Simulation summary

r²SCAN+rVV10 and r²SCAN run on ZnAl2Te2Se2 [P1] finished: strongest infrared line = 290 cm-1, strongest infrared line's intensity = 464 km/mol, total infrared intensity = 1990 km/mol, highest polar longitudinal frequency = 375 cm-1
r²SCAN+rVV10 run on RbTl2VBr8 [P2/m] finished: formation energy = -1.0 eV/atom
r²SCAN+rVV10 run on BaEuHgTe3 [Cmcm] finished: net magnetic moment = 0.0 μB/atom
r²SCAN+U run on HoCrO4 [I4_122] finished: electron density of states mass = 6.0 m_e, effective density of conduction states at 300 K = 3.7e+20 per cm³, distance to the next conduction band of its spin = 0.24 eV, distance to the conduction bottom of the other spin = 0.65 eV, hole mass = 5.2 m_e, hole density of states mass = 7.8 m_e
vdW-DF2 run on α-MnMoO4 finished: volume = 15 Å³/atom; vs observed: volume = 14.23 Å³/atom (diffraction)
r2SCAN meta-GGA run on NbCrGaC [P-3m1] finished: volume = 13 Å³/atom
r2SCAN meta-GGA run on Y2(SO4)3 [R-3c], (01-12) facet, top layer O, then SO2 finished: outer atoms move out from slab middle (O) = -0.06 Å
r2SCAN meta-GGA run on Ho2ZnS4 [Pnma], at 300 K finished: lattice thermal conductivity within one 100 nm grain (a) = 1.6 W/(m K), lattice thermal conductivity within one 100 nm grain (b) = 2.4 W/(m K), lattice thermal conductivity within one 100 nm grain (c) = 2.0 W/(m K)
r²SCAN+rVV10 and r²SCAN run on CdZnSe2 [P3m1] (remark: signs depend on the cell's orientation) finished: piezoelectric strain coefficient (d15) = -7.6 pC/N, piezoelectric strain coefficient (d22) = 5.0 pC/N, piezoelectric strain coefficient (d31) = -1.9 pC/N, piezoelectric strain coefficient (d33) = 2.8 pC/N
r²SCAN+U run on Tl2NiPu3O12 [P-1] finished: field gradient Vzz (Tl) = -8.72 ×10²¹ V/m², field gradient's asymmetry (Tl) = 0.46, field gradient Vzz (Ni) = -1.49 ×10²¹ V/m², field gradient's asymmetry (Ni) = 0.13, quadrupole coupling size (Ni) = 5.86 MHz, highest NQR line (Ni) = 2.94 MHz
PET-OMat-S (machine-learned potential) run on antiperovskite Co4N, uniaxially strained by -1% along [111] finished: lowest optical phonon at the zone centre (negative if imaginary) = 103.3 cm⁻¹
HSE06 hybrid DFT run on MgFe(CO3)2 [P-1] finished: sizes of the largest moments within atomic spheres (Fe) = 3.52 μB